Calculated properties

At the DFT-r2SCAN level, ZnAlAsSe (R3m) shows a static dielectric constant of 10.0.

At the DFT-r2SCAN level, MgNb2S4 (Pnnm) shows a static dielectric constant of 13.9.

At the r²SCAN and HSE06 level, gadolinium scandate (P63/mmc) shows a static dielectric constant of 20.6. In the lab, GdScO3 (Pnma) shows a static permittivity of 23.8 (capacitance at room temperature).

According to DFT-r2SCAN, bodieite (Bi2(SO4)(TeO3)2) has a static dielectric constant of 17.4.

At the DFT-PBEsol level, Na2ScInI4Br2 (P-1) shows a static dielectric constant of 12.3.

According to DFT-r2SCAN, ordered Ga2Si0.5Ge0.5Te (I-4) (remark: doubtful) has a static dielectric constant of 15.5.

According to GAM, zirconium germanate (Cmmm) has a static dielectric constant of 35.7.

According to r²SCAN+U and HSE06, Rb2NaMoF6 (Fm-3m) has a static dielectric constant of 6.3.

According to DFT-r2SCAN, ordered BaSe0.75Te0.25 (I4/mmm) (ε_[110] = +1%, uniaxial) has a static dielectric constant of 13.2.

According to DFT-PBEsol, AgGaGeSe4 (I-4) (ε_[100] = -1.2%, uniaxial) (remark: doubtful) has a static dielectric constant of 12.5.

According to r²SCAN+U and HSE06, CrNbO4 (C2/m) has a static dielectric constant of 13.1. Experiment gives CrNbO4 (P42/mnm) a static permittivity of 22 (ceramic, at 4 GHz).

At the PBE0 level, ilmenite nickel(II) titanate (R-3) shows a static dielectric constant of 18.7. Experiment gives it a static permittivity of 14.83 (powder, 0 K, capacitance at 1 kHz).

At the DFT-r2SCAN level, RhPS (Pca21) shows a static dielectric constant of 18.0.

According to r²SCAN and r²SCAN+rVV10, ordered GeSe1.5S0.5 (Cm) has a static dielectric constant of 7.0.

At the DFT-r2SCAN level, BaMgS2O8 (R-3) ((10-10) biaxial strain, ε = -1.2%) shows a static dielectric constant of 7.2.

At the DFT-r2SCAN level, lithium yttrium molybdate (P-1) shows a static dielectric constant of 12.0.

At the RPBE level, zinc chromite (Fd-3m) shows a static dielectric constant of 11.7.

At the r²SCAN and r²SCAN+rVV10 level, Ag3NbTe2S2 (Cmm2) shows a static dielectric constant of 6.5.

According to r²SCAN and r²SCAN+rVV10, rucklidgeite (PbBi2Te4) has a static dielectric constant of 87.9.

According to PBE+D3, trigonal selenium (P3221) has a static dielectric constant of 25.4. In experiments on it, the static permittivity is 8.5 (hexagonal, 300 K).

At the r²SCAN+D3(BJ)-ATM level, cesium hexachloroantimonate (R-3) ((0001) biaxial strain, ε∥ = +2.4%, ε⊥ = 0) shows a static dielectric constant of 5.7.

According to DFT-PBEsol, RbBe2F5 (C2) (+4.5% shear strain between [010] and [100]) has a static dielectric constant of 5.2.

According to DFT-PBEsol, Rb2NbSeCl5 (I4mm) (at 6 GPa) (remark: doubtful) has a static dielectric constant of 8.5.

According to DFT-r2SCAN, eulytine (bismuth orthosilicate) has a static dielectric constant of 15.4. Experiment gives it a static permittivity of 13.3 (ceramic, at 15 GHz, sintered tape).